Q: What does HSE06 give for NbRh3Ge2 in P4/mmm?
A: The volume is 14 Å³ per atom.

Task: estimate the r²SCAN+rVV10 result for the (1 0 0) surface of CrO2F2 in P21/c, No. 14 (F termination above F and Cr, from the bulk band edges).
Answer: surface ionisation energy 8.9 eV

Q: What does r2SCAN give for InRhNiY in F-43m, No. 216?
A: The computed bandgap is 0.0 eV.

Q: What does r2SCAN give for AlPt2Y6 in Immm, No. 71?
A: The plasma frequency is 1.65 eV, the rms electron group velocity at EF is 1.93 ×10⁵ m/s, the ρ·λ is 38.8 ×10⁻¹⁶ Ω m², the min. plasma freq. is 1.55 eV, the largest principal plasma frequency is 1.74 eV and the resistivity × MFP along the best axis is 34.8 ×10⁻¹⁶ Ω m².

Task: estimate the r2SCAN result for Pd2BaSi2 in Cmcm, No. 63.
Answer: (ρλ)_max (worst transport axis) 29.7 ×10⁻¹⁶ Ω m²

Q: What does HSE06 give for In 3d5/2 in Al2InN3 in Cmc21, No. 36?
A: The binding energy relative to the valence band maximum is 439.78 eV.

Task: estimate the r2SCAN result for SrAs2O6 in P63/mcm, No. 193.
Answer: bulk-to-shear modulus ratio 2.00, longitudinal wave speed cL 6.50 km/s, S-wave velocity VS 3.56 km/s, mean sound speed 3.97 km/s, θ_Debye 510 K and lower limit of lattice thermal conductivity 1.4 W/mK

Task: estimate the r²SCAN+SOC result for MnC4 in Pnnm, No. 58 (lattice fixed to that of MnB4).
Answer: N(E) within ~0.2 eV of EF 0.272 states/eV per atom, maximum spin magnetic moment on a single atom 1.933 Bohr magnetons and largest orbital moment magnitude on any atom 0.002 Bohr magnetons

Q: What does LDA give for the (1 0 1) surface of BiCu3Ba2O6 in P4/mmm, No. 123 (11.0 Å thin film)?
A: The N(E) within ~0.2 eV of EF is 0.451 states/eV per atom.

Task: estimate the HSE06 result for Pb2STe in R3m, No. 160.
Answer: E_form -0.4 eV per atom

Q: What does r²SCAN+SOC give for holes in Zr2ON2 in P1?
A: The Seebeck coefficient S at T = 900 K and doping concentration 1e+18 cm⁻³ is 723 μV/K, the Seebeck coefficient S at T = 900 K and doping concentration 1e+19 cm⁻³ is 524 μV/K, the Seebeck coefficient S at T = 900 K and doping concentration 1e+20 cm⁻³ is 327 μV/K and the Seebeck coefficient S at T = 900 K and doping concentration 1e+21 cm⁻³ is 134 μV/K.

Q: What does r²SCAN+rVV10 give for CuBaSbSe3 in P21/m, No. 11?
A: The volume is 27 Å³ per atom.

Task: estimate the PBEsol ΔSCF, scaled to measurement result for Y14H3O14F11 in R3, No. 146 (site: Y1).
Answer: estimated E_abs (Ce³⁺, lowest 4f→5d) 2.86 eV

Q: What does HSE06+D3 give for CH7N7O4 in Pc, No. 7 (-0.75% (001) biaxial strain)?
A: The longest N–X distance (X = first-shell neighbor) is 1.361 Å and the ε⊥ (normal to the (001) plane) is 1.049 %.

Task: estimate the rev-vdW-DF2 result for H5NCl2 in Imm2, No. 44 (remark: doubtful).
Answer: hole eff. mass (directional harmonic avg.) 4.160 m_0

Q: What does r2SCAN give for ScGa2B2N5 in R3m, No. 160 (lattice fixed to that of Ga2AlB2N5)?
A: The strong-absorption onset (α = 10 μm⁻¹) is 3.961 eV, the reflectivity at 589 nm is 18.07 %, the refractive index at 589 nm is 2.478, the k (589 nm) is 0.000, the refractive index at 193 nm is 2.669 and the k (193 nm) is 0.864.